Calculated properties

| Formula | Space group | System | Functional | Volume [Å³/atom] | expt. |
|---|---|---|---|---|---|
| Bi5Ni5Sb3Th6 | P1 | - | r2SCAN | 24 | - |
| rock-salt NZr | - | - | PBE | 12 | volume 11.99 Å³/atom (diffraction) |
| L21 Co2MnTi | - | - | PBE | 12 | - |
| AlBP2 | P3m1 | +3% uniaxial strain along [1-100] | PET-OMat-S (machine-learned potential) | 16 | - |
| BeLiPS4 | P-42c | - | r2SCAN+rVV10 | 20 | - |
| CNbTiTl | P-6m2 | - | PBEsol | 15 | - |
| 6H-SiC | P63mc | +1.5% uniaxial strain along [0001] | PBEsol | 10 | unstrained SiC (6-layer polytype, P63mc): volume 10.36 Å³/atom (diffraction) |
| Li2AgSb | F-43m | - | PBEsol | 18 | volume 17.83 Å³/atom (diffraction) |